According to r²SCAN, YCoBC [P4/nmm] has an interband ε2 (0.5 eV) of 33, an interband ε2 (0.75 eV) of 25, an interband ε2 (1 eV) of 30, an interband ε2 (1.25 eV) of 27, an interband ε2 (1.5 eV) of 21 and an interband ε2 (2 eV) of 14. According to r2SCAN with HSE06 band edges, the H interstitial in trirutile-type MgTa2O6 (under the most favorable growth conditions for the defect) has a formation energy with Fermi level in mid gap of 0.19 eV. At the r2SCAN and r2SCAN+rVV10 level, Cs2Ag2ZrTe4 [C222] shows a largest Pockels coefficient of 0.95 pm/V, a largest n3r of 12.9 pm/V and a largest n3r over the permittivity along the field of 1.57 pm/V. According to GGA-PBEsol, Si [C2/m] (remark: without LO-TO splitting) has a highest zone-center phonon of 532 cm⁻¹. Experimentally, Si (Fd-3m) has a highest zone-centre phonon of 520.9 cm⁻¹ (Raman). According to DD-RSH-CAM, a C atom occupying an O lattice site in C-type Dy2O3 (remark: 4f levels left out) has a transition level above valence band (+4/+2) of 3.78 eV, a transition level below conduction band (+4/+2) of 3.13 eV, a transition level above valence band (-1/-2) of 5.15 eV and a transition level below conduction band (-1/-2) of 1.76 eV. According to RPA+ on r2SCAN's orbitals, C_{i} diffusion in Si2N2O (orthorhombic, q=-2) (remark: this method missed its lab check) has a migration barrier (along [0 0 1]) of 2.07 eV. At the HSE06 level, GeO2 [P21/c] shows a computed band gap of 3.95 eV. Experiment gives GeO2 (rutile, P42/mnm) a band gap of 4.68 eV. At the r²SCAN level, GaP(110) with a ZrRh3 overlayer shows an interface energy of -0.25 J/m². According to r2SCAN-L, beta-Nb2C (shear strain of +3.38% between the [11-20] and [1-100] directions) has a density of states within about 0.2 eV of the Fermi level of 0.436 states/eV per atom. At the r2SCAN+rVV10 level, hexagonal ZnTe [P63mc] (T = 300 K) shows a lattice thermal conductivity of 17 W/(m K), an isotopically pure lattice thermal conductivity of 18 W/(m K), a lattice thermal conductivity in 100 nm grains of 6.2 W/(m K), a lattice thermal diffusivity of 12 mm²/s, an isochoric heat capacity of 1.42 MJ/(m³ K) and a heat capacity weighted anharmonic linewidth percent of frequency of 1.0. In experiments on ZnTe (F-43m), the thermal conductivity is 13.21 W/(m K) (295 K, photopyroelectric diffusivity and effusivity). According to r²SCAN, SnPN3 [P21] has a bulk modulus of 78 GPa. At the GGA-PBEsol level, CsVOBrCl3 [P1] (+1% biaxial strain in the (100) plane) shows a lowest optical phonon at the zone centre (negative if imaginary) of 37.82 cm⁻¹. At the r²SCAN level, Ce5Cr2S12 [C2/m] shows a site moments (Cr) of 2.66 μB. According to r2SCAN+rVV10, the (010) surface of CsCuS4 [P212121] (ending in S over S (out of CsS), Cs (out of CsS) and CuS) has an outer atoms move out from slab middle (S) of -0.02 Å. According to r²SCAN, Hf3ZrN [Pm] has a shear modulus of 80 GPa and a Young's modulus of 200 GPa. According to r²SCAN, ZrV(PO4)3 [R3c] has a formation energy of -2.63 eV per atom. According to r2SCAN+U and r2SCAN, ZnNi3O7 [R-3] has a strongest Raman line of 705 cm-1, a strongest Raman line percent of area of 33, a strongest Raman line efficiency of 4100 ×10⁻⁹ per cm per sr, a total Raman efficiency of 12000 ×10⁻⁹ per cm per sr and a mean electronic permittivity of 8.87. At the r²SCAN level, Sc2N [I41/amd] shows a magnetic moment of 0.25 μB per atom. At the r2SCAN+rVV10 with HSE06 band edges level, a film of rhombohedral LaCuO3(01-12) on tetragonal PdSe(001) (remark: this method failed a lab check: a barrier's change between two metals on one substrate) shows an electron barrier of 0.409 eV and a hole barrier of 0.499 eV. At the r²SCAN level, CaY2Zn2 [Cmcm] shows a states at the Fermi level per eV per atom of its element (Ca 3d) of 0.43, a states at the Fermi level per eV per atom of its element (Y 4d) of 1.04 and a states at the Fermi level per eV per atom of its element (Zn 3d) of 0.010. At the HSE06 level, a chemically disordered alloy of Cu0.625Ag0.375AlTe2 [I-42d] shows a computed band gap with spin-orbit coupling of 2.02 eV and a computed gap bowing of 0.18 eV. According to PBEsol+D3(BJ), AuCdI3 [C2/m] (remark: without LO-TO splitting) has a highest zone-center phonon of 161 cm⁻¹. At the r2SCAN+rVV10 level, C8H18N2NiS2 [Pc] shows an electron effective mass of 7.80 electron masses. At the r²SCAN level, LiVSe3 [Cm] shows a volume of 25.8 Å³ per atom. According to r²SCAN, scheelite-type SmAsO4 has a static dielectric constant of 12.1. According to LDA, Ti2GaGe [P4/mmm] has a volume of 14.7 Å³ per atom. At the r²SCAN level, Pa(SO4)2I [P-3m1] shows an electron density of states mass of 7.6 m_e, an effective density of conduction states at 300 K of 5.2e+20 per cm³, a distance to the next conduction band of 0.05 eV, a hole mass of 6.7 m_e, a hole density of states mass of 9.9 m_e and an effective density of valence states at 300 K of 7.9e+20 per cm³. According to GGA-PBEsol, In3GaAl4SbAs7 [Pm] (under biaxial strain of +3.6% in the (100) plane) (remark: doubtful: the gap is so narrow that the bands may be crossed or inverted) has a computed band gap of 0.12 eV. At the r2SCAN+rVV10 level, PrNdCl6 [P-6] shows an electron mass (in the ab plane) of 1.2 m_e and an electron mass (along c) of 1.3 m_e. At the TM level, Al5As3Sb2 [Imm2] (+3% biaxial strain in the (001) plane) shows a volume of 25.6 Å³ per atom. According to r²SCAN, a (0001) slab of Ti3Bi2 [R-3m] (terminated by 2 Bi, with Bi beneath and, on the other side, Bi-terminated, with 3 Ti beneath) has a mean surface energy of 0.83 J/m² and a mean tensile surface stress averaged over directions of 1.5 N/m. At the GGA-PBEsol level, BaLaS2F [P4/nmm] shows a volume of 25.1 Å³ per atom.